| formula | space group | system | method | remark | result | expt. |
|---|---|---|---|---|---|---|
| N4WZn3 | I-42m | - | r2SCAN | - | volume 12.1 Å³/atom | - |
| Cu: the Cu(111) surface with 2 C and 2 O added, and 1 Cu removed, structure f4531d | - | - | r2SCAN | - | energy from the start -0.41 eV | - |
| ordered Zr0.25Ti0.25Hf0.5N | I-4m2 | - | r2SCAN | - | volume 11.3 Å³/atom | - |
| ordered SnS1.5Se0.5 | P3m1 | -3.6% equibiaxial strain in (0001) | PBEsol+D3 | doubtful: the gap is so narrow that the bands may be inverted | mean electron mass 0.30 m_e | - |
| Ag2BaCu2S3 | Cmcm | - | r2SCAN | - | volume 20.0 Å³/atom | - |
| β-GaHO2 | - | - | PET-OMAD-S (machine-learned potential) | - | volume 7.9 Å³/atom | GaHO2 (Pnma): volume 8.19 Å³/atom (diffraction) |
| Sr2NBr (strontium nitride bromide) | R-3m | - | PBEsol | - | calculated band gap 1.84 eV | - |
| AuPtS2Tl | Pnma | - | r2SCAN+rVV10 | - | energy of formation -0.36 eV/atom | - |
| Co2O10P3 | P21/m | - | r2SCANh | - | energy of formation -2.10 eV/atom | - |
| BNNiTh | P4/nmm | - | r2SCAN | - | density 10.38 g/cm³; energy above competing phases -7 meV/atom; cohesive energy 6.49 eV/atom; states at Fermi level 0.46 per eV per atom | - |
| ZrMoSi2 | R-3m | on the lattice of ZrTaSi2 | PBEsol+SOC | - | density of states within about 0.2 eV of the Fermi level 0.642 states/eV per atom; mean Fermi velocity 3.291 10⁵ m/s | - |
| rock salt scandium nitride | Fm-3m | P = 2 GPa | PBEsol | - | density of states within about 0.2 eV of the Fermi level 0.030 states/eV per atom | - |
| Cd2InSr | I4/mcm | wavelength: 532, thickness: 10 | r2SCAN, from the optical spectrum | - | plasma energy of the free electrons 5.52 eV | - |
| MoN2Zn | P63mc | - | r2SCAN | - | density 7.50 g/cm³; energy above competing phases 17 meV/atom | - |
| GaAs doped with beryllium (10^19 cm⁻³) and antimony (10^20.5 cm⁻³) at a growth temperature of 1000 °C and an anion share of 0.58 | - | - | VASP (PBEsol with hybrid band edges) | - | log10 of the holes per cm³ 19.00; log10 of the compensating charge per cm³ 16.92; log10 of the solubility per cm³ 20.56; supersaturation -0.144 eV | - |
| N3Na3Os | Cmc21 | - | r2SCAN | - | net moment 0.00 μB/atom | - |